Simulation summary

Compound; Symmetry; Case; lab value; Method; Cell volume per atom [Å³/atom]
open-framework silicon (Si24); -; -1% biaxial strain in the (010) plane; unstrained Si (Fd-3m): volume = 20.02 Å³/atom (298 K, diffraction); HSE06; 21
L1₂-ordered AgPt3; -; +1.6% uniaxial strain along [001]; unstrained AgPt3 (Pm-3m): volume = 14.83 Å³/atom (diffraction); LDA; 15
Ca2Cu; Pnma; -; -; r2SCAN+rVV10; 30
intermetallic SrAg2Zn; R-3m; -; -; PBEsol; 23
CdHg2Zn2Se5 (cadmium mercury zinc selenide); R3m; +2.4% biaxial strain in the (0001) plane; -; MS-PBEl; 28
NiAs-type scandium monotelluride; P63/mmc; +2% biaxial strain in the (11-20) plane; -; HSE06; 26
Ti3AuGa2; P4/mmm; -; -; r2SCAN; 16
FeCoSi (iron cobalt silicide); P63/mmc; -; -; r2SCAN; 11
AlC2OTi4; P-6m2; -; -; OFR2; 12
intermetallic Mn3Ni; I4/mmm; -; -; r2SCAN; 13
intermetallic MgRuGa; Pmmm; +1.6% biaxial strain in the (100) plane; -; r2SCAN; 18
V8Pd; I4/mmm; at 3 GPa; -; PBEsol; 13
intermetallic TiMnPt2Ga2; P-3m1; -; -; r2SCAN; 15
KEuZnTe3 (potassium europium zinc telluride); Cmcm; -; -; r2SCAN+rVV10; 34
MoPd5; P-62m; -; -; r2SCAN; 15
Ti3MoSi2 (titanium molybdenum silicide); Cmmm; -; -; PET-OMAD-S (machine-learned potential); 15